Task: estimate the r²SCAN result for GdYO2 in P63/mmc.
Answer: magnetic moment 0.00 μB per atom

Task: estimate the r²SCAN result for AmTi₂O₆ in C2/m.
Answer: magnetic moment 0.00 μB per atom

Task: estimate the rVV10 result for CuAgIrBr6 in R3 (-2.4% biaxial strain in the (0001) plane) (remark: doubtful: the smearing may have much effect on the result).
Answer: magnetic moment 0.10 μB per atom

Q: What does r2SCAN+rVV10 give for Sm4InS2 in Cmcm (remark: 4f moments left out; the magnetic order is undecided)?
A: The magnetic moment is 0.12 μB per atom.

Task: estimate the r2SCAN+rVV10 result for Rb₃PaPu₂Se₆ in C2/m.
Answer: magnetic moment 1.00 μB per atom

Task: estimate the r²SCAN result for AlCrRhO₆ in P4₂nm.
Answer: magnetic moment 0.00 μB per atom

Q: What does r²SCAN give for TiVFeRu in P4mm?
A: The magnetic moment is 0.20 μB per atom.

Task: estimate the AM05 result for MgNiO₂ in Pmmm.
Answer: magnetic moment 0.00 μB per atom

Task: estimate the r²SCAN result for BaCu2Se2 in Pnma.
Answer: magnetic moment 0.00 μB per atom

Q: What does r²SCAN give for Cu2HgSnTe4 in I-42m?
A: The magnetic moment is 0.00 μB per atom.

Task: estimate the r²SCAN result for LaFe₂Ga₉ in P6/mmm.
Answer: magnetic moment 0.00 μB per atom

Task: estimate the r²SCAN result for W₂Co₂₁B₆ in Fm3̄m.
Answer: magnetic moment 0.85 μB per atom

Task: estimate the r²SCAN result for Ni8Ir in I4/mmm.
Answer: magnetic moment 0.80 μB per atom

Task: estimate the r²SCAN result for In2Ti9N8 in P-3m1.
Answer: magnetic moment 0.00 μB per atom

Task: estimate the r2SCAN+rVV10 result for RbSr₂USe₅ in Immm.
Answer: magnetic moment 0.00 μB per atom

Q: What does r2SCAN+U give for Nb₃MoO₈ in Cm?
A: The magnetic moment is 0.00 μB per atom.

Task: estimate the r2SCAN+rVV10 result for NaAg2SnCl8 in P2/m.
Answer: magnetic moment 0.00 μB per atom

Q: What does r²SCAN give for Heusler Co₂MnGa in Fm3̄m?
A: The magnetic moment is 1.10 μB per atom.
Experiment gives Co2MnGa (Fm-3m) a saturation moment per atom of 1.012 μB (L21 full Heusler (Cu2MnAl type), magnetometry).

Q: What does r2SCAN+rVV10 give for BiCrSe2 in P21/m?
A: The magnetic moment is 0.00 μB per atom.

Q: What does r²SCAN give for Ce₂NiB₁₀ in Pbam?
A: The magnetic moment is 0.10 μB per atom.

Task: estimate the r²SCAN result for Pd₂Pt₉Cu in P4/mmm.
Answer: magnetic moment 0.05 μB per atom

Q: What does HSE give for Ti₂FeIr₂PdZnGa in I2₁2₁2₁ (+2.4% uniaxial strain along [100], other dimensions held)?
A: The magnetic moment is 0.23 μB per atom.

Q: What does GGA-PBEsol give for Mn₃ZnGe₂ in P6/mmm (on the lattice of Mn3SnGe2)?
A: The magnetic moment is 1.11 μB per atom.

Task: estimate the r²SCAN result for Ca2PdZrO6 in P21/m.
Answer: magnetic moment 0.00 μB per atom

Task: estimate the r²SCAN result for Fe₃Ir₂ in C2/m.
Answer: magnetic moment 0.00 μB per atom

Task: estimate the GGA-PBE result for NiCO3 in R-3c (remark: in its own antiferromagnetic order).
Answer: magnetic moment 0.00 μB per atom

Q: What does r2SCAN+rVV10 give for Ge2TaSe4 in P-3m1?
A: The magnetic moment is 0.00 μB per atom.

Task: estimate the r2SCAN+rVV10 result for PbO2 in P21/m.
Answer: magnetic moment 0.00 μB per atom

Q: What does r²SCAN give for Ge31Si in R-3m?
A: The magnetic moment is 0.00 μB per atom.

Q: What does r²SCAN give for Lu₂Fe₃Ru in P6₃/mmc?
A: The magnetic moment is 1.12 μB per atom.

Task: estimate the r²SCAN result for rutile-type SiO₂.
Answer: magnetic moment 0.00 μB per atom

Q: What does r²SCAN give for PbSiC₂ in P4̄m2?
A: The magnetic moment is 0.00 μB per atom.